Calculations on RbLi2Ga2(BO3)3 in P2/c with r2SCAN yield a rms displacement at 298 K (Rb, a) of 0.155 Å, a rms displacement at 298 K (Rb, b) of 0.141 Å, a rms displacement at 298 K (Rb, c) of 0.119 Å, a rms displacement at 298 K (Li, a) of 0.119 Å, a rms displacement at 298 K (Li, b) of 0.100 Å and a rms displacement at 298 K (Li, c) of 0.112 Å.
Calculations on orthorhombic AlBNP in Pmc21 with r2SCAN yield a lattice constant a of 3.223 Å, a lattice constant b of 5.713 Å, a lattice constant c of 5.020 Å, a density of 2.974 g/cm³, a mean distance to the nearest neighbour of 1.778 Å and a shortest distance from Al to its first shell of neighbours of 1.908 Å.
Calculations on a Cl substitutional on O (Cl_O) in triclinic ordered Ga1.5Al0.5O3 in P-1 (site 2i at 0.23 0.33 0.39) with HSE06 yield a transition level above valence band (+1/0) of 4.59 eV and a transition level below conduction band (+1/0) of 0.04 eV.
With r2SCAN, we obtain for orthorhombic La3Ga8Al3 in Immm a shear modulus of 46.6 GPa, a Young's modulus of 115 GPa, a Poisson ratio of 0.24, a density of 6.16 g/cm³, a hydrostatic bulk modulus of 73.3 GPa and a universal anisotropy index of 0.40.
With r²SCAN+SOC, we obtain for holes in K2C2O4·H2O in C2/c (remark: The holes are so heavy that they may hop rather than move in bands, which the calculation assumes) a highest power factor over relaxation time (300 K) of 4.9 ×10¹⁰ W/(m K² s) and a highest power factor over relaxation time (600 K) of 5.0 ×10¹⁰ W/(m K² s).
Calculations on tetragonal TiPd5Ge in P4/mmm with r2SCAN yield a superconducting temperature at other mu star (0.10) of 0.00 K and a superconducting temperature at other mu star (0.16) of 0.00 K.
With r2SCAN, we obtain for CsCl-type TiAl (remark: without LO-TO splitting) a highest zone-center phonon of 330 cm⁻¹.
With r²SCAN+rVV10, we obtain for PbBr3 in C2/m a computed least direct gap of 2.06 eV and a computed band gap with spin-orbit coupling of 1.88 eV.
Calculations on 60.8SiO2–36.1SrO–3.1Al2O3 glass (mol%) with a learned potential yield a density of 3.175 g/cm³, a number density of 66.991 atoms/nm³ and a mean coordination of the cations of 5.016.
With r2SCAN, we obtain for triclinic Li4ZrNbTe2O12 in P1 a computed band gap with spin-orbit coupling of 0.00 eV.
With r²SCAN+rVV10, we obtain for NaCl-type NaH(100)/cubic BeS(110) a work of separation of 0.65 J/m², a shortest distance across of 1.43 Å and an interface dipole of -2.25 eV.
In experiments on unstrained Al2Se3 (Cc), the volume is 24.63 Å³/atom (diffraction). With PBEsol+D3(BJ), we obtain for monoclinic Al2Se3 in Cc (+1% biaxial strain in the (001) plane) a volume of 24 Å³ per atom.
In the lab, YScO3 (perovskite, Pnma) shows a density of 4.931 g/cm³ (from unit-cell volume). With r2SCAN, we obtain for orthorhombic YScO3 in Ibca a shear modulus of 73.6 GPa, a Young's modulus of 192 GPa, a Poisson ratio of 0.30, a density of 4.51 g/cm³, a hydrostatic bulk modulus of 162 GPa and a universal anisotropy index of 0.06.
Calculations on monoclinic Pb2CdUO6 in P21/c with r2SCAN (remark: without LO-TO splitting) yield a highest zone-center phonon of 695 cm⁻¹.
Calculations on Cs4HgP2 in R-3m with r2SCAN yield a volume of 45 Å³ per atom.
Calculations on CsRb2Pb2F7 in C2/m with r2SCAN yield an energy above hull of 36 meV/atom, a cohesive energy of 3.87 eV/atom, a density of 5.17 g/cm³ and a formation energy with spin-orbit coupling of -2.643 eV/atom.
With r2SCAN, we obtain for orthorhombic BaMg3Rh2 in Cmcm a states at the Fermi level of 0.35 per eV per atom.
With r2SCAN, we obtain for monoclinic NiFeSe4 in P21/c (at 300 K) a frequency below which heat is carried (50%) of 91 cm-1 and a frequency below which heat is carried (90%) of 161 cm-1.
With r2SCAN, we obtain for Nb2Co3Ir3 in Pm a computed band gap of 0.0 eV.
With r2SCAN, we obtain for orthorhombic Sc2Zn3Si in Fmmm a nearest neighbours (Zn–Si) of 2.42 Å and a nearest neighbours (Sc–Zn) of 2.92 Å.
Calculations on 3R-MoS2 in R3m (+1.2% shear strain between [1-100] and [0001]) with RS-DDH yield a computed band gap of 1.4 eV.
Calculations on orthorhombic HfZrNi2Ge2 in Pmn21 with r2SCAN yield a density of states within about 0.4 eV of the Fermi level of 0.390 states/eV per atom and an energy of mixing from HfNiGe and ZrNiGe in the Pnma structure of 1.072 meV/atom.
With r²SCAN's bands fitted to HSE06's (with spin-orbit coupling), we obtain for Cd5Te4S in R3m a band gap of the bands used, in HSE06 with spin-orbit coupling of 0.84 eV.
Calculations on TiN(001)/wurtzite-structured ZnO(10−10) with r²SCAN+rVV10 (remark: this method failed a lab check: a work of adhesion's change between two substrates) yield a work of separation of 1.33 J/m², a work of adhesion (at most twice the metal's surface energy) of 1.33 J/m² and a contact angle of 105 degrees.